Computed values

Calculations on iron pyrite (FeS$_{2}$) with PET-OMAD-S (machine-learned potential) yield a lowest optical phonon frequency at Γ (imaginary shown as negative) of 199.8 cm⁻¹, an average linear CTE at 300 K of 8.552 ×10⁻⁶ K⁻¹, a macroscopic Grüneisen parameter at 300 K of 1.593, an isobaric heat capacity at 300 K of 62.04 J/(mol K) and an entropy at 298.15 K of 52.65 J/(mol K). In experiments on it, the linear thermal expansion coefficient is 8.9 10⁻⁶/K (320 K), the Grüneisen parameter is 1.47 (pyrite), the heat capacity is 62.17 J/(mol K) (298 K) and the standard entropy is 52.93 J/(mol K) (pyrite, 298.15 K).
With PET-OMAD-S (machine-learned potential), we obtain for Al$_{3}$As$_{2}$Sb (I$\bar{4}$m2, no. 119) a lowest optical phonon frequency at Γ (imaginary shown as negative) of 69.10 cm⁻¹, an average linear CTE at 300 K of 3.346 ×10⁻⁶ K⁻¹, a macroscopic Grüneisen parameter at 300 K of 0.404, an isobaric heat capacity at 300 K of 134.64 J/(mol K) and an entropy at 298.15 K of 180.18 J/(mol K).
With PET-OMAD-S (machine-learned potential), we obtain for hexagonal close-packed lutecium (Lu) a lowest optical phonon frequency at Γ (imaginary shown as negative) of 65.84 cm⁻¹, an average linear CTE at 300 K of 9.969 ×10⁻⁶ K⁻¹, an in-plane (⊥ c) coefficient of linear thermal expansion at 300 K of 8.382 ×10⁻⁶ K⁻¹, a c-axis coefficient of thermal expansion (CTE) at 300 K of 13.14 ×10⁻⁶ K⁻¹, a macroscopic Grüneisen parameter at 300 K of 0.942 and an isobaric heat capacity at 300 K of 24.80 J/(mol K). Experimentally, it has a linear thermal expansion coefficient of 9.9 10⁻⁶/K (hcp, 297 K, polycrystal average), a linear thermal expansion coefficient of 4.8 10⁻⁶/K (A3 (hP2), single crystal, in the basal plane, 297 K), a linear thermal expansion coefficient of 20 10⁻⁶/K (A3 (hP2), single crystal, along c, 297 K), a Grüneisen parameter of 1.15 (hcp) and a heat capacity of 27.1 J/(mol K) (hcp, 293 K).
With PET-OMAD-S (machine-learned potential), we obtain for L12 Pt$_{3}$Sc (Pm$\bar{3}$m, no. 221) a lowest optical phonon frequency at Γ (imaginary shown as negative) of 127.2 cm⁻¹, an average linear CTE at 300 K of 11.24 ×10⁻⁶ K⁻¹, a macroscopic Grüneisen parameter at 300 K of 2.646, an isobaric heat capacity at 300 K of 97.72 J/(mol K) and an entropy at 298.15 K of 143.64 J/(mol K).
With DFT-PBEsol, we obtain for HfNiGe (F-43m) a lowest optical phonon frequency at Γ (imaginary shown as negative) of 200.1 cm⁻¹, an average linear CTE at 300 K of 7.629 ×10⁻⁶ K⁻¹, a macroscopic Grüneisen parameter at 300 K of 1.521, an isobaric heat capacity at 300 K of 70.44 J/(mol K), an entropy at 298.15 K of 91.23 J/(mol K) and a birefringence (n$_{e}$ − n$_{o}$) of 0.000.
Calculations on Heusler LuNi$_{2}$Sn (Fm$\bar{3}$m, no. 225) with DFT-PBEsol yield a lowest optical phonon frequency at Γ (imaginary shown as negative) of 98.05 cm⁻¹, an average linear CTE at 300 K of 14.73 ×10⁻⁶ K⁻¹, a macroscopic Grüneisen parameter at 300 K of 2.286, an isobaric heat capacity at 300 K of 101.24 J/(mol K) and an entropy at 298.15 K of 159.00 J/(mol K).
With DFT-PBEsol, we obtain for omega-zirconium (Zr) (P6/mmm, no. 191) a lowest optical phonon frequency at Γ (imaginary shown as negative) of 66.64 cm⁻¹, an average linear CTE at 300 K of 6.976 ×10⁻⁶ K⁻¹, an in-plane (⊥ c) coefficient of linear thermal expansion at 300 K of 10.27 ×10⁻⁶ K⁻¹, a c-axis coefficient of thermal expansion (CTE) at 300 K of 0.397 ×10⁻⁶ K⁻¹, a macroscopic Grüneisen parameter at 300 K of 1.152 and an isobaric heat capacity at 300 K of 24.94 J/(mol K). When Zr (P63/mmc) is measured, the linear thermal expansion coefficient is 5.6 10⁻⁶/K (in the basal plane, 298 K), the Grüneisen parameter is 0.77 (at normal volume (V/V0 = 1)) and the heat capacity is 26 J/(mol K) (293 K). When Zr (α (hexagonal), P63/mmc) is measured, the linear thermal expansion coefficient is 5.9 10⁻⁶/K. When Zr (α, hcp (A3), P63/mmc) is measured, the linear thermal expansion coefficient is 6.389 10⁻⁶/K (along c, 293 K, Hf content below 0.01%).
With DFT-PBEsol, we obtain for In$_{2}$BPSb$_{2}$ (I$\bar{4}$m2, no. 119) a lowest optical phonon frequency at Γ (imaginary shown as negative) of 29.86 cm⁻¹ and an isobaric heat capacity at 300 K of 135.84 J/(mol K).
With PET-OMAD-S (machine-learned potential), we obtain for C15 Au$_{2}$Bi a lowest optical phonon frequency at Γ (imaginary shown as negative) of 13.10 cm⁻¹, an average linear CTE at 300 K of 19.17 ×10⁻⁶ K⁻¹, a macroscopic Grüneisen parameter at 300 K of 3.512, an isobaric heat capacity at 300 K of 78.39 J/(mol K) and an entropy at 298.15 K of 167.91 J/(mol K).
With DFT-PBEsol, we obtain for Ga$_{3}$P$_{2}$N (I$\bar{4}$m2, no. 119) a lowest optical phonon frequency at Γ (imaginary shown as negative) of 90.14 cm⁻¹, an average linear CTE at 300 K of 5.673 ×10⁻⁶ K⁻¹, a macroscopic Grüneisen parameter at 300 K of 0.857, an isobaric heat capacity at 300 K of 127.02 J/(mol K) and an entropy at 298.15 K of 144.24 J/(mol K).
Calculations on alpha′-Ag$_{3}$In (at 7.5 GPa) with DFT-PBEsol yield a lowest optical phonon frequency at Γ (imaginary shown as negative) of 115.2 cm⁻¹, an average linear CTE at 300 K of 13.46 ×10⁻⁶ K⁻¹, a macroscopic Grüneisen parameter at 300 K of 2.423, an isobaric heat capacity at 300 K of 100.52 J/(mol K) and an entropy at 298.15 K of 163.68 J/(mol K). In the lab, Ag3In (alloy, P63/mmc) at ambient pressure shows a linear thermal expansion coefficient of 18.63 10⁻⁶/K (343 to 523 K, thermomechanical analysis).
With PET-OMAD-S (machine-learned potential), we obtain for scheelite-type HfSiO4 (I41/a) a lowest optical phonon frequency at Γ (imaginary shown as negative) of 146.3 cm⁻¹, an average linear CTE at 300 K of 4.615 ×10⁻⁶ K⁻¹, a macroscopic Grüneisen parameter at 300 K of 1.164, an isobaric heat capacity at 300 K of 100.98 J/(mol K) and an entropy at 298.15 K of 85.86 J/(mol K). When HfSiO4 (phase not stated) is measured, the linear thermal expansion coefficient is 2.95 10⁻⁶/K (298 to 773 K).
Calculations on TaW2Mo (Pmmm) with DFT-PBEsol yield a lowest optical phonon frequency at Γ (imaginary shown as negative) of 144.4 cm⁻¹, an average linear CTE at 300 K of 4.630 ×10⁻⁶ K⁻¹, a macroscopic Grüneisen parameter at 300 K of 1.610, an isobaric heat capacity at 300 K of 95.92 J/(mol K) and an entropy at 298.15 K of 127.56 J/(mol K).
With PET-OMAD-S (machine-learned potential), we obtain for KNbO$_{2}$ (P6$_{3}$/mmc, no. 194) a lowest optical phonon frequency at Γ (imaginary shown as negative) of 67.37 cm⁻¹, an average linear CTE at 300 K of 10.00 ×10⁻⁶ K⁻¹, an in-plane (⊥ c) coefficient of linear thermal expansion at 300 K of 8.135 ×10⁻⁶ K⁻¹, a c-axis coefficient of thermal expansion (CTE) at 300 K of 13.74 ×10⁻⁶ K⁻¹, a macroscopic Grüneisen parameter at 300 K of 1.588 and an isobaric heat capacity at 300 K of 81.44 J/(mol K).
Calculations on BaMg$_{2}$ (P6$_{3}$/mmc, no. 194) with PET-OMAD-S (machine-learned potential) yield a lowest optical phonon frequency at Γ (imaginary shown as negative) of 42.92 cm⁻¹, an average linear CTE at 300 K of 33.14 ×10⁻⁶ K⁻¹, a macroscopic Grüneisen parameter at 300 K of 1.649, an isobaric heat capacity at 300 K of 76.26 J/(mol K) and an entropy at 298.15 K of 130.65 J/(mol K).
Calculations on GaAlSb$_{2}$ (P$\bar{4}$m2, no. 115) with DFT-PBEsol yield a lowest optical phonon frequency at Γ (imaginary shown as negative) of 52.22 cm⁻¹, an average linear CTE at 300 K of 5.338 ×10⁻⁶ K⁻¹, a macroscopic Grüneisen parameter at 300 K of 0.633, an isobaric heat capacity at 300 K of 93.44 J/(mol K) and an entropy at 298.15 K of 144.00 J/(mol K).